DFT results

monoclinic Ba2SrCa2Si2N6 [C2/c, #15]; an estimate of Ce³⁺'s light (r2SCAN+U ΔSCF and a learned potential's force constants, scaled to measurement); estimated Eem (Ce³⁺, 5d→4f): 0.88 eV
CaYSiO3N [Pnma]; an estimate of Ce³⁺'s light (PBEsol ΔSCF and a learned potential's force constants, scaled to measurement); estimated Eem (Ce³⁺, 5d→4f): 2.01 eV
rhombohedral LaLu(CN2)3 [R3c, #161]; an estimate of Ce³⁺'s light (r2SCAN+U ΔSCF and a learned potential's force constants, scaled to measurement); estimated Eem (Ce³⁺, 5d→4f): 3.19 eV
Li6BaCa3P2N8 [P21/c]; an estimate of Ce³⁺'s light (r2SCAN+U ΔSCF and a learned potential's force constants, scaled to measurement); estimated Eem (Ce³⁺, 5d→4f): 1.15 eV